Calculated properties

formula & symmetry & functional & computed band-gap energy [eV] & experiment \\
\hline
orthorhombic Cs2TeO4 & Pnma, orthorhombic & HSE06 & 4.98 & - \\
orthorhombic Sr2SnGeSe5 & Cmc21, orthorhombic & HSE06 & 0.00 & - \\
rhombohedral ScSiSe3 & R-3, rhombohedral & GW (G0W0 from r²SCAN) & 2.49 & - \\
perovskite HgTiO3 & R-3c, rhombohedral & HSE06 & 2.79 & - \\
orthorhombic CaTi2SnO6 & Amm2, orthorhombic & r2SCAN & 1.95 & - \\
rhombohedral Ni & R-3m, rhombohedral & r2SCAN & 0.00 & Ni (Fm-3m): band gap 0 eV (a metal, no gap) \\
Ni2AuIn & P4/mmm & HSE06 & 0.00 & - \\
n = 2 Ruddlesden–Popper Sr3Ti2O7 & - & AM05 & 1.99 & band gap 3.44 eV (powder, 295 K, diffuse reflectance) \\
chalcopyrite CuGaTe2 & I-42d & evGW@r²SCAN & 1.18 & band gap 1.23 eV (chalcopyrite) \\
monoclinic ZnMnF5 & C2/c, monoclinic & r²SCAN+U & 2.05 & - \\
hexagonal La2Y3Si3C & P63/mcm, hexagonal & r2SCAN & 0.00 & - \\
monoclinic ordered Al0.75Ga0.25GeSe & Pm, monoclinic & HSE06+D3 & 1.31 & - \\